Calculations on TiOF$_2$ (Pm, monoclinic) with r²SCAN yield a volume of 13.9 Å³ per atom.
With GGA-PBE, we obtain for Nb$_2$WMo$_2$ (C2/m, monoclinic) a volume of 16.7 Å³ per atom.
Calculations on fcc K with r²SCAN yield a volume of 76.8 Å³ per atom. In experiments on K (Im-3m), the volume is 75.62 Å³/atom (diffraction).
Calculations on Li$_3$CaMg$_2$Ge$_3$ (P-4m2, tetragonal) with r²SCAN yield a volume of 18.9 Å³ per atom.
With GGA-PBEsol, we obtain for zinc-blende AlP (F-43m, cubic) ((001) plane strained biaxially by -1%) a volume of 20.3 Å³ per atom.
With r²SCAN, we obtain for LaScAu (Pnma, orthorhombic) a volume of 26.1 Å³ per atom.
With TPSS, we obtain for NaSbF$_6$ (Fm-3m, cubic) (-1.5% [111] uniaxial strain) a volume of 18.8 Å³ per atom. In the lab, unstrained NaSbF6 (Fm-3m) shows a volume of 17.13 Å³/atom (diffraction).
Calculations on PdZrCl$_8$ (P2, monoclinic) with HSE06+D3 yield a volume of 25.1 Å³ per atom.